Computed values

Compound & Symmetry & Functional & Remark & Result & observed \\
\hline
NaInGeO$_{4}$ & Pnma & HSE06 & - & computed E$_{g}$^dir 4.06 eV; computed electronic band gap E$_{g}$ with SOC included 4.06 eV; theoretical density 5.10 g cm⁻³; E$_{hull}$ (compound itself excluded from the hull) -14 meV atom⁻¹ & - \\
gamma-copper(I) iodide & - & r²SCAN+D3 & - & computed E$_{g}$^dir 1.73 eV & band gap 2.95 eV (sphalerite, 298 K, direct) \\
Tl3Bi2ScTe6 & C2/m & r²SCAN+rVV10 & - & computed E$_{g}$^dir 1.11 eV; computed electronic band gap E$_{g}$ with SOC included 0.12 eV & - \\
barium magnesium fluoride (Ba$_{2}$MgF$_{6}$) & I4/mmm & HSE06 & - & computed E$_{g}$^dir 9.03 eV; computed electronic band gap E$_{g}$ with SOC included 8.97 eV & - \\
tellurium trioxide & P6$_{3}$22 & HSE06 & - & computed E$_{g}$^dir 2.10 eV; computed electronic band gap E$_{g}$ with SOC included 1.87 eV; computed direct band gap with SOC 2.10 eV & TeO3 (VF3-type rhombohedral (phase I, beta-TeO3), R-3c): band gap 3.25 eV (powder) \\
rubidium lead mercury bromide (RbPbHgBr$_{5}$) & C2/c & r²SCAN+rVV10 & - & computed E$_{g}$^dir 2.40 eV; computed electronic band gap E$_{g}$ with SOC included 2.18 eV & - \\
strontium manganese antimonide (SrMn$_{2}$Sb$_{2}$) & P$\bar{3}$m1 & HSE06 & - & computed E$_{g}$^dir 2.02 eV & - \\
CsCd(NO3)Br2 & P63/mmc & HSE06 & - & computed E$_{g}$^dir 4.86 eV & - \\
lanthanum yttrium oxide (La$_{3}$YO$_{6}$) & Ia$\bar{3}$ & HSE06 & - & computed E$_{g}$^dir 4.77 eV; computed electronic band gap E$_{g}$ with SOC included 4.51 eV & - \\
silicon monoselenide & P$\bar{1}$ & r²SCAN+rVV10 & - & computed E$_{g}$^dir 0.26 eV & - \\
K2RuO3 & P63/m & r²SCAN & - & computed E$_{g}$^dir 1.97 eV & - \\
Pu$_{2}$Cl$_{2}$F$_{3}$ & C2/m & HSE06 & - & computed E$_{g}$^dir 1.63 eV & - \\
CaPrO(BO$_{3}$) & Pnma & HSE06 & 4f levels left out & computed E$_{g}$^dir 5.52 eV & - \\
C$_{13}$H$_{12}$N$_{4}$O$_{2}$S$_{2}$ & P$\bar{1}$ & HSE06 & - & computed E$_{g}$^dir 3.91 eV; computed electronic band gap E$_{g}$ with SOC included 3.91 eV & - \\
manganese vanadium oxide (MnVO$_{4}$) & Cmcm & r²SCAN+U & - & computed E$_{g}$^dir 1.32 eV & - \\
gallium selenide & Pnnm & HSE06+D3 & - & computed E$_{g}$^dir 2.23 eV; computed electronic band gap E$_{g}$ with SOC included 1.97 eV; theoretical density 5.68 g cm⁻³; E$_{hull}$ (compound itself excluded from the hull) 87 meV atom⁻¹ & GaSe (hexagonal, layered): density 5.03 g/cm³; GaSe (β): band gap 2.1 eV (single crystal); GaSe (ε, P-6m2): smallest direct gap 2.13 eV (single crystal, 4.2 K, magneto-optical absorption) \\
MnTa2O6 & P42/mnm & HSE06 & - & computed E$_{g}$^dir 3.22 eV; computed electronic band gap E$_{g}$ with SOC included 3.21 eV & - \\
C$_{14}$H$_{14}$O$_{4}$ & P2$_{1}$ & HSE06 & - & computed E$_{g}$^dir 5.08 eV; computed electronic band gap E$_{g}$ with SOC included 4.98 eV & - \\
potassium silver neptunium telluride (KAgNpTe$_{3}$) & Cmcm & HSE06 & - & computed E$_{g}$^dir 1.39 eV & - \\
MgMn$_{3}$O(PO$_{4}$)$_{3}$ & P2$_{1}$/m & HSE06 & - & computed E$_{g}$^dir 2.93 eV & - \\
BaZnCl4 & Pbcn & HSE06 & - & computed E$_{g}$^dir 6.25 eV; computed electronic band gap E$_{g}$ with SOC included 6.24 eV & - \\
potassium aluminum vanadium oxide (KAl$_{2}$VO$_{6}$) & C2/c & HSE06 & - & computed E$_{g}$^dir 4.64 eV; computed electronic band gap E$_{g}$ with SOC included 4.61 eV & - \\
Ba$_{2}$CaCu$_{2}$ZnO$_{6}$ & P4/mmm & HSE06 & - & computed E$_{g}$^dir 2.58 eV & - \\
CuGeO3 & P21/c & HSE06 & - & computed E$_{g}$^dir 3.37 eV & CuGeO3 (dehydrated dioptase type, R-3): band gap 3.47 eV (powder, 300 K, UV-VIS reflectance) \\